{"compound": "ScSI", "space_group": "Pmmn", "method": "HSE06", "theoretical least direct gap [eV]": 2.74, "theoretical band gap with spin-orbit coupling [eV]": 2.47, "theoretical least direct gap with spin-orbit coupling [eV]": 2.57}
{"compound": "Ca2ZnSb2", "space_group": "Pnma, orthorhombic", "method": "HSE06", "theoretical least direct gap [eV]": 0.56, "theoretical band gap with spin-orbit coupling [eV]": 0.42, "theoretical least direct gap with spin-orbit coupling [eV]": 0.42}
{"compound": "C6H14CuN2O5", "space_group": "C2/c, monoclinic", "method": "r2SCAN+rVV10", "theoretical least direct gap [eV]": 1.91}
{"compound": "SnNb2O6", "space_group": "C2/c, monoclinic", "method": "HSEsol", "theoretical least direct gap [eV]": 2.60, "theoretical band gap with spin-orbit coupling [eV]": 2.48, "density [g/cm³]": 5.86, "energy above competing phases [meV/atom]": -21, "measured": "optical gap = 2.3 eV (powder, diffuse reflectance)"}
{"compound": "Ag5GaBr8", "space_group": "I-4m2, tetragonal", "method": "HSE06", "theoretical least direct gap [eV]": 2.98, "theoretical band gap with spin-orbit coupling [eV]": 2.79}
{"compound": "TiO2(B)", "method": "HSE06", "theoretical least direct gap [eV]": 4.58, "theoretical band gap with spin-orbit coupling [eV]": 4.38, "measured": "band gap = 3.0 eV (TiO2 (B), n-type); TiO2 (anatase, I41/amd): smallest direct gap = 3.98 eV (experiment quoted from earlier work)"}
{"compound": "C12H4Cl8CrN2", "space_group": "C2/c, monoclinic", "method": "HSE06", "theoretical least direct gap [eV]": 2.16, "theoretical band gap with spin-orbit coupling [eV]": 2.12}
{"compound": "CaZnSi3O8", "space_group": "P-1", "method": "HSE06", "theoretical least direct gap [eV]": 6.08}
{"compound": "In2SiTe5", "space_group": "C2", "method": "HSE06", "theoretical least direct gap [eV]": 1.53}
{"compound": "La3CdAlS7", "space_group": "P6_3, hexagonal", "method": "HSE06", "theoretical least direct gap [eV]": 3.43, "theoretical band gap with spin-orbit coupling [eV]": 3.32}
{"compound": "MgWO4", "space_group": "C2/c, monoclinic", "method": "HSE06", "theoretical least direct gap [eV]": 5.32, "theoretical band gap with spin-orbit coupling [eV]": 5.31, "theoretical least direct gap with spin-orbit coupling [eV]": 5.31, "measured": "MgWO4 (wolframite, monoclinic, P2/c): band gap = 4.06 eV"}
{"compound": "YIn3N4", "space_group": "P3m1, trigonal", "method": "r2SCAN", "theoretical least direct gap [eV]": 0.58}
{"compound": "TlGdW2O8", "space_group": "I-4, tetragonal", "method": "HSE06", "theoretical least direct gap [eV]": 3.19, "theoretical band gap with spin-orbit coupling [eV]": 2.83}
{"compound": "LiNbO3", "space_group": "Pnma", "method": "HSE06", "theoretical least direct gap [eV]": 3.98, "theoretical band gap with spin-orbit coupling [eV]": 3.91, "measured": "LiNbO3 (R3c): smallest direct gap = 4.12 eV (optical absorption), optical gap = 3.72 eV (single crystal, undoped)"}
{"compound": "Mg2MnO2(BO3)", "space_group": "Pbam, orthorhombic", "method": "HSE06", "theoretical least direct gap [eV]": 2.92}
{"compound": "TlAgScBr6", "space_group": "C2, monoclinic", "method": "HSE06", "theoretical least direct gap [eV]": 0.79, "theoretical band gap with spin-orbit coupling [eV]": 0.67}
{"compound": "LiBiS2", "space_group": "P-3m1, trigonal", "method": "HSE06", "theoretical least direct gap [eV]": 2.12}
{"compound": "Rb2CoF4", "space_group": "I4/mmm, tetragonal", "method": "HSE06", "theoretical least direct gap [eV]": 5.10}
{"compound": "Sn5(PO4)6", "space_group": "R-3", "method": "HSE06", "theoretical least direct gap [eV]": 5.64, "theoretical band gap with spin-orbit coupling [eV]": 5.31, "theoretical least direct gap with spin-orbit coupling [eV]": 5.55}
{"compound": "Si2Te3S", "space_group": "Cm", "method": "GW (G₀W₀@r2SCAN)", "theoretical least direct gap [eV]": 2.03, "quasiparticle weight at valence top": 0.76, "quasiparticle weight at conduction bottom": 0.78, "theoretical band gap with spin-orbit coupling [eV]": 1.93, "theoretical least direct gap with spin-orbit coupling [eV]": 2.05}
{"compound": "cubic AlAs", "method": "HSE06+D3", "theoretical least direct gap [eV]": 3.16, "theoretical band gap with spin-orbit coupling [eV]": 1.93, "density [g/cm³]": 3.82, "energy above competing phases [meV/atom]": -547, "measured": "smallest direct gap = 3.02 eV (zincblende, 300 K, earlier measurement quoted from literature), band gap = 2.16 eV (cubic, indirect), density = 3.73 g/cm³ (300 K)"}
{"compound": "TlAsTe2", "space_group": "R3m, rhombohedral", "method": "HSE06", "theoretical least direct gap [eV]": 0.84, "theoretical band gap with spin-orbit coupling [eV]": 0.15, "theoretical least direct gap with spin-orbit coupling [eV]": 0.61, "measured": "TlAsTe2 (amorphous): optical gap = 0.62 eV (300 K)"}
{"compound": "CsScMo2O8", "space_group": "P-3m1, trigonal", "method": "HSE06", "theoretical least direct gap [eV]": 5.21, "theoretical band gap with spin-orbit coupling [eV]": 5.19}
{"compound": "TlNi(SO4)2", "space_group": "C2/m, monoclinic", "method": "HSE06", "theoretical least direct gap [eV]": 0.59}